Li1 N1 Sr1 (space group P4_2/mmc) / PBEsol / wavenumber of the lowest-lying optical phonon at the Brillouin zone centre (negative if imaginary): 118.7 cm⁻¹
Fe1 Mg1 O8 P2 Sr1 (space group P-1) / r2SCAN+U / computed direct band gap: 3.33 eV
magnesium orthovanadate (space group Cmce) / r²SCAN / optical dielectric constant calculated with r2SCAN: 3.56
Cl6 In1 K2 Rb3 (space group C2/m) / r2SCAN+rVV10 / Rb 4p orbital occupancy per atom: 6.0 / rubidium 4p band centre (filled states only, valence band top at zero): -9.88 eV / K 3p orbital occupancy per atom: 6.0 / potassium 3p band centre (filled states only, valence band top at zero): -12.50 eV / In 5s orbital occupancy per atom: 1.9 / indium 5s band centre (filled states only, valence band top at zero): -1.97 eV
Ag1 Cu1 (space group P6_3/mmc) / MS2 / formation energy: 0.40 eV/atom
Br6 Cs2 Pb1 Zn1 (space group Fm-3m) / r2SCAN+rVV10 / avg. Bader charge (Cs): 0.87 e / avg. Bader charge (Pb): 1.20 e / avg. Bader charge (Zn): 1.10 e / avg. Bader charge (Br): -0.67 e
Br2 I4 Li1 U1 (space group C2/m) / r2SCAN+rVV10 / conduction-band effective mass: 6.20 m_e
Ca4Pd3Pt (space group P4/mmm) / r²SCAN / average Bader volume per Ca atom: 13.2 Å3 / average Bader volume per Pd atom: 28.6 Å3 / average Bader volume per Pt atom: 31.6 Å3
Mn1 W3 Zr2 (space group P6_3/mmc), double counting: fixed, bands: r2scan, kelvin: 600 / r2SCAN+DMFT at 600 K with a fixed double counting, paramagnetic / E_g (DMFT, paramagnetic): 0.0 eV / ratio of the DMFT effective mass to the band mass: 1.24 / DMFT Sommerfeld coefficient per mole of formula units: 11.5 mJ/(mol K²) / DMFT persistent local moment: 0.52 Bohr magnetons / instantaneous local moment (DFT+DMFT): 2.15 Bohr magnetons
Mo4 V3 (space group R-3) / r²SCAN / bandwidth of hyperbolic dispersion: 0.00 eV / mean ε2 over 800–2500 nm (interband only, no Drude term): 36
lanthanum diselenide (space group P4/nmm), electrons / r2SCAN with spin–orbit coupling (remark: The undoped crystal's own electrons and holes change the coefficient by 10 μV/K or more up to 10²¹ per cm³ at 300 K, up to 10²¹ at 600 K and up to 10²¹ at 900 K, and the second set's often at heavier doping and lower temperature too. Those values, of which some even have their sign reversed, hang on the overlap, and on giving electrons and holes the same relaxation time. r2SCAN can close a real gap) / thermopower at 300 K for a doping level of 1e+21 cm⁻³: 2 μV K⁻¹
Mg4 N4 Zr1 (space group P-1), absolute temperature 300 K / r²SCAN / third-order anharmonic force in classically sampled thermal configurations as a percent of the harmonic force: 14 / four-phonon percentage of the total scattering rate of heat-carrying phonons: 11 / coherence contribution to lattice thermal conductivity in percent: 8
cubic PrMg2(111) with a trigonal PtSe2(0001) overlayer / r2SCAN+rVV10 / work of separation per unit area: 1.98 J m⁻² / minimum atom–atom distance between film and substrate: 2.52 Å / work function of PtSe2 minus that of PrMg2: 1.76 eV
MgAuGe (space group F-43m) / r²SCAN / interband ε_2 at 0.5 eV: 26 / interband ε_2 at 0.75 eV: 12 / interband ε_2 at 1 eV: 5.4 / interband ε_2 at 1.25 eV: 7.3 / interband ε_2 at 1.5 eV: 17 / interband ε_2 at 2 eV: 4.6
cinnabar (mercuric sulfide), biaxially strained by +2% in the (0001) plane / HSE06+D3(BJ) / average volume per atom: 23.6 A^3/atom [measured: unstrained HgS (P3221): volume = 23.55 Å³/atom (diffraction)]
In1 S2 Sc1 (space group R3m) / r2SCAN with spin–orbit coupling (remark: The undoped crystal's own electrons and holes change the coefficient by 10 μV/K or more up to 10¹⁸ per cm³ at 600 K and up to 10¹⁹ at 900 K, and the second set's often at heavier doping and lower temperature too. Those values hang on the gap, and on giving electrons and holes the same relaxation time. r2SCAN usually makes a gap too narrow. HSE06 gives these bands a gap of 0.88 eV) / relaxation-time-normalized electrical conductivity of the undoped crystal at 300 K: 0.00013 ×10¹⁸ per Ω m s / relaxation-time-normalized electrical conductivity of the undoped crystal at 600 K: 0.051 ×10¹⁸ per Ω m s / relaxation-time-normalized electrical conductivity of the undoped crystal at 900 K: 0.47 ×10¹⁸ per Ω m s